Crystal	Symmetry	System	Functional	Remark	Result	lab value
PuNaI4	C2/m	-	r2SCAN+rVV10 shifted to the HSE06 gap	-	absorption threshold for vertical transitions at α = 1 μm⁻¹ 3.13 eV; calculated absorption edge offset above Eg 0.34 eV; absorption threshold for vertical transitions at α = 10 μm⁻¹ 4.93 eV; direct optical absorption coefficient α at λ = 589 nm 0.00 per μm; photovoltaic efficiency limit of a 0.5 μm film from direct optical transitions 2.2 %	-
CdZn2BeSeTe3	Pm	at a pressure of 2 GPa	HSE12	-	calculated band gap 2.2 eV	-
Pd4Ge	P-1	B interstitial	DFT (r2SCAN)	-	binding energy (BE) of one additional B atom 0.07 eV; change in cell volume induced by one extra boron atom 12.2 Å3; Δμ_tot of the cell upon incorporation of a single B atom 0.00 μ_B	-
Ni2NbScGe2	R3m	-	AMSET without the carriers' screening of phonons (r2SCAN's bands fitted to HSE06's, with spin-orbit coupling)	-	Fröhlich scattering fraction for holes in the impurity-free crystal at 600 K 83 %; AMSET p-type PF_best/PF_worst at 600 K and the optimal doping for the best axis 5.7; p-type PF_max (AMSET, best axis, 600 K) 75.0 μW/(cm K²); p-type conductivity at p = 10¹⁹ cm⁻³ and 600 K (AMSET) 37 S/cm; hole mobility at p = 10¹⁹ cm⁻³ and 600 K (AMSET) 23 cm² V⁻¹ s⁻¹	-
Pt8Ni2Cr	C2/m	-	r2SCAN + spin-orbit coupling	-	magnetocrystalline anisotropy constant 2.17 MJ/m³; magnetic anisotropy energy (MAE) 0.72 meV per magnetic atom	-
RbKMgSnTe4	I222	-	DFT (r2SCAN)	-	bulk modulus 18 GPa	-
Ni4Sc3B4C3	I4/mmm	-	DFT (r2SCAN)	-	Sc 3d partial density of states at the Fermi level per eV per Sc atom 0.26; Ni 3d partial density of states at the Fermi level per eV per Ni atom 0.29; B 2p partial density of states at the Fermi level per eV per B atom 0.11; C 2p partial density of states at the Fermi level per eV per C atom 0.056	-
Ni2Fe2Mn	R-3m	Ru-for-Fe substitution, 1/14 substitution	DFT (r2SCAN)	-	N(E) within ~0.4 eV of EF 0.743 states/eV per atom; spin polarisation near the Fermi level -55.85 %; highest spin moment of any atom 3.693 μ_B	-
MoLa2O6	I41/acd	600 K	DFT (r2SCAN)	-	percentage ratio of third-order to harmonic forces under classical thermal sampling 20; 4ph percentage of the scattering rate of heat-carrying modes 12; percentage contribution of tunneling to thermal conductivity 33	-
Bi3AcS6	P21/m	Bi-on-S antisite defect, 2e (0.1, 0.25, 0.93)	hybrid DFT (HSE06)	further charges may be stable	(3+/0) charge transition level above the VBM 0.65 eV; (3+/0) charge transition level below the CBM 1.39 eV; (0/1-) charge transition level above the VBM 0.76 eV; (0/1-) charge transition level below the CBM 1.27 eV	-
Nb2LaCsO7	P4/mmm	-	hybrid DFT (HSE06)	-	calculated band gap 3.1 eV	-
iridarsenite (IrAs2)	P21/c	-	PBE+D3	-	a-axis lattice constant 6.066 Å; b lattice parameter 6.090 Å; c 6.179 Å; angle between the a and c axes 113.16 degrees	a = 6.055, b = 6.072, c = 6.159 Å (powder, on the paper's own axes)
Os3MnLa5O16	P-1	-	r2SCAN+U	-	energy above the convex hull 0.0 meV per atom; density 8.05 g/cm³; formation energy per atom including spin-orbit coupling -2.709 eV per atom	-
barium carbonate	R3m	+1% (0001) biaxial strain	HSE06+BSE	-	binding energy of the lowest zero-momentum exciton 2.161 eV; n_BSE(589 nm) 1.785	unstrained BaCO3 (witherite, Pnma): refractive index 1.6 (powder, pigment, direction-averaged)
AuSH	P-1	-	HSE06+D3(BJ)	-	lowest optical-branch frequency at the BZ center (negative for an imaginary mode) -46.55 1/cm	-
Ta0.43Hf0.32Zr0.25O2.21 glass	-	-	r2SCAN with HSE06's shift	a learned potential made the glass	calculated E_Tauc 4.778 eV; refractive index at a wavelength of 633 nm 2.132	-